First-principles data

When the francium thallium bromide FrTl$_{3}$Br$_{8}$ (space group P-3m1, #164) is calculated with HSE06, the calculated least direct gap is 2.42 eV, the calculated band gap with spin-orbit coupling is 2.24 eV and the calculated least direct gap with spin-orbit coupling is 2.24 eV.
We ran r²SCAN on glassy Sn$_{0.57}$Ga$_{0.34}$In$_{0.09}$O$_{x}$ (remark: a learned potential made the glass) and found that its static dielectric constant is 14.221.
We ran r²SCAN on the cesium copper cadmium fluoride CsCuCdF$_{6}$ (space group Imma, #74) and found that its volume is 16.4 Å³ per atom.
When the thallium manganese tin fluoride Tl$_{2}$MnSnF$_{6}$ (space group R-3, #148) is calculated with r2SCAN+U, the Neel temperature is 4.7 K, the mean field temperature is 6.2 K, the Curie Weiss temperature is -8.2 K and the magnon bandwidth is 0.74 meV.
When C3H8CaNO7P (space group P2_1, #4) is calculated with r2SCAN+rVV10 and r2SCAN, the electron Frohlich coupling is 6.41, the hole Frohlich coupling is 12.5 and the mean longitudinal polar phonon is 57 meV.
When the lanthanum tantalum germanide La$_{2}$Ta$_{3}$Ge$_{4}$ (space group P2$_{1}$/c, #14) is calculated with r²SCAN, the states at the Fermi level is 0.55 per eV per atom.
We ran r²SCAN on CsSeO$_{3}$F (space group P2$_{1}$/c, #14) and found that its mean Bader basin volume (Cs) is 35.9 Å³, its mean Bader basin volume (Se) is 8.9 Å³, its mean Bader basin volume (O) is 19.1 Å³ and its mean Bader basin volume (F) is 17.3 Å³.
When the (100) face of CdZn$_{2}$SeTe$_{2}$ (space group I-4m2, #119) (t$_{film}$ = 8.6 Å) is calculated with PET-OMat-S (machine-learned potential), the surface energy is 0.20 J/m².
We ran r²SCAN on the titanium copper gold nitride Ti$_{4}$CuAuN$_{2}$ (space group P-6m2, #187) and found that its electrons per atom (filled shells, N 2p) is 4.1 and its band centre from the Fermi level (filled shells, N 2p) is -5.61 eV.
We ran r²SCAN on the yttrium gold arsenide Y$_{2}$AuAs (space group Cmcm, #63) and found that its volume is 24.6 Å³ per atom.
We ran LDA on Co$_{3}$GeAl$_{2}$ (space group P4/mmm, #123) and found that its net magnetic moment is 0.00 μB per atom.
When intermetallic ScZrNi$_{4}$In$_{2}$ (space group P-6m2, #187) is calculated with r²SCAN, the reflectance (450 nm) is 47 %, the reflectance (550 nm) is 42 %, the reflectance (633 nm) is 40 % and the reflectance (650 nm) is 43 %.
When the zirconium carbide Zr$_{4}$C (space group Pm-3m, #221) is calculated with BEEF-vdW, the volume is 19.8 Å³ per atom.
When the copper scandium gallium oxide Cu$_{2}$ScGaO$_{4}$ (space group P-3m1, #164) is calculated with r²SCAN, the electron density of states mass is 0.51 m_e, the effective density of conduction states at 300 K is 9e+18 per cm³, the distance to the next conduction band is 2.00 eV, the hole mass is 2.5 m_e, the hole density of states mass is 15 m_e and the effective density of valence states at 300 K is 1.4e+21 per cm³.
We ran r2SCAN+rVV10 on Sn3AsTeS (space group P21/m) and found that its colour CIELAB (L*) is 76, its colour CIELAB (a*) is 1, its colour CIELAB (b*) is 1 and its colour CIELAB (C*) is 1.
Experimentally, Tl2Hg3Te4 (C2/c) has a volume of 31.42 Å³/atom (293 K, diffraction). When the thallium mercury telluride Tl$_{2}$Hg$_{3}$Te$_{4}$ (space group C2/c, #15) is calculated with r²SCAN, the volume is 33.9 Å³ per atom.
We ran r2SCAN shifted to the HSE06 gap on PuCl3 (space group P63/m) and found that its onset of direct absorption at 1 per μm is 3.26 eV, its calculated onset above band gap is 0.06 eV, its onset of direct absorption at 10 per μm is 6.20 eV, its direct absorption at 589 nm is 0.00 per μm and its efficiency of an ideal solar cell 0.5 μm thick by direct absorption is 2.2 %.
When intermetallic Li$_{2}$AuTl (space group F-43m, #216) is calculated with r²SCAN, the reflectance (450 nm) is 55 %, the reflectance (550 nm) is 82 %, the reflectance (633 nm) is 85 % and the reflectance (650 nm) is 86 %.
When the zirconium iridium boride ZrIr$_{3}$B$_{2}$ (space group P6/mmm, #191) is calculated with r²SCAN, the field gradient Vzz (Zr) is -4.80 ×10²¹ V/m², the field gradient's asymmetry (Zr) is 0.00, the quadrupole coupling size (Zr) is 20.4 MHz, the highest NQR line (Zr) is 6.13 MHz and the field gradient's asymmetry (B) is 0.00.
When La$_{2}$Ni$_{4}$Ge$_{3}$As (space group P4mm, #99) is calculated with r²SCAN, the nearest neighbours (Ni–Ge) is 2.35 Å, the nearest neighbours (Ni–As) is 2.38 Å, the nearest neighbours (La–Ge) is 3.23 Å and the nearest neighbours (La–Ni) is 3.23 Å.
We ran PBE0 on a B-on-Si substitution complexed with a C-on-N substitution in Si$_{2}$N$_{2}$O (disilicon dinitride oxide) (space group Cmc2$_{1}$, #36) (remark: B_Si–C_N can rearrange into a lower defect) and found that its transition level above valence band (0/-1) is 1.85 eV and its transition level above valence band (-1/-2) is 4.50 eV.
We ran r2SCAN+rVV10 with HSE06 band edges on a F-on-S substitution in GeS (germanium monosulfide) (space group P2$_{1}$/m, #11) (remark: The perfect crystal gains by a distortion that a defect or a carrier set off in another calculation, so it is probably unstable at 0 K, and these numbers are for the undistorted form) and found that its transition level above valence band (+1/-1) is 0.32 eV and its transition level below conduction band (+1/-1) is 0.14 eV.
We ran r²SCAN on Ti$_{2}$Mn$_{2}$Co$_{2}$GeSi (space group P-4m2, #115) and found that its electrons per atom (filled shells, Ti 3d) is 3.0, its band centre from the valence band top (filled shells, Ti 3d) is -2.52 eV, its electrons per atom (filled shells, Mn 3d) is 6.2, its band centre from the valence band top (filled shells, Mn 3d) is -1.41 eV, its electrons per atom (filled shells, Co 3d) is 8.0 and its band centre from the valence band top (filled shells, Co 3d) is -2.32 eV.
We ran r2SCAN+rVV10 on CaLaThB$_{3}$N$_{6}$ (space group P-1, #2) and found that its density is 6.02 g/cm³, its energy above competing phases is -29 meV/atom and its cohesive energy is 6.64 eV/atom.
When KTbP2O7·2H2O (space group P21/c) is calculated with r²SCAN (remark: 4f levels left out), the energy above hull is 22 meV/atom and the density is 3.30 g/cm³.
We ran r²SCAN on intermetallic NiRuRhPt (space group I-4m2, #119) and found that its field gradient Vzz (Rh) is 1.65 ×10²¹ V/m² and its field gradient's asymmetry (Rh) is 0.05.
We ran r2SCAN+U and HSE06 on NiS$_{3}$O$_{9}$ (space group Cc, #9) (remark: signs depend on the cell's orientation) and found that its piezoelectric stress coefficient (e31) is 0.07 C/m², its piezoelectric stress coefficient (e32) is -0.16 C/m², its piezoelectric stress coefficient (e33) is -0.04 C/m² and its piezoelectric stress coefficient (e35) is -0.10 C/m².
When CsRb2UF6 (space group No. 146) is calculated with r2SCAN+U, the calculated band gap is 0.72 eV.
We ran r2SCAN+rVV10 on the magnesium mercury selenide MgHgSe$_{2}$ (space group Pna2$_{1}$, #33) and found that its calculated least direct gap with spin-orbit coupling is 1.18 eV.
We ran r²SCAN on the strontium europium vanadium oxide Sr$_{2}$EuV$_{2}$O$_{8}$ (space group R-3m, #166) and found that its calculated band gap is 0.21 eV.
We ran r2SCAN+rVV10 on C8H7CuF3N4O4S (space group Cc) and found that its mean Bader charge (F) is -0.67 e.
We ran BEEF-vdW on intermetallic ZrTiIr$_{6}$ (space group Fm-3m, #225) ((1,1) superlattice) (remark: doubtful: it includes the strain energy of another functional's geometry) and found that its formation energy is -0.70 eV per atom.